Computed values

Formula	Space group	System	measured	Theory	Remark	Highest zone-center phonon [cm⁻¹]
PbFCl-type BrFSr	-	-	-	PET-OMAD-S (machine-learned potential)	without LO-TO splitting	282
B2GaN2P	#156	-	-	PET-OMat-S (machine-learned potential)	without LO-TO splitting	1079
Cd2MgS3	#156	-	-	GGA-PBEsol	without LO-TO splitting	355
potassium hydrogen difluoride (KHF2)	#205	-	KHF2 (I4/mcm): highest zone-centre phonon 1450 cm⁻¹ (infrared absorption between 90 and 293 K)	r2SCAN+rVV10	without LO-TO splitting	1448
wurtzite zinc sulphide	#186	-	ZnS (F-43m): highest zone-centre phonon 276.9 cm⁻¹ (inelastic neutron scattering at room temperature)	Stillinger-Weber (force field)	without LO-TO splitting	473
Mo2NbTi	#225	-	-	GGA-PBEsol	without LO-TO splitting	274
N3NbTa2	#155	biaxial ε∥ = +2.4%, (0001) plane	-	GGA-PBEsol	without LO-TO splitting	545
La2SnSe4	I212121	-	-	r2SCAN+rVV10	without LO-TO splitting	174
rutile tin dioxide	#136	biaxial ε∥ = -2%, (001) plane	unstrained SnO2 (rutile, P42/mnm): highest zone-centre phonon 779.5 cm⁻¹ (powder, 80 K, Raman spectroscopy)	rigid-ion Morse (force field)	without LO-TO splitting	905
Cl6CuHoSn	#146	-	-	GGA-PBEsol	without LO-TO splitting	289
ordered Ta0.5Nb0.5C	#187	-	-	MACE-MPA-0 (machine-learned potential)	without LO-TO splitting	554
lithium antimonate (LiSbO3)	#161	-	-	r2SCAN meta-GGA	without LO-TO splitting	794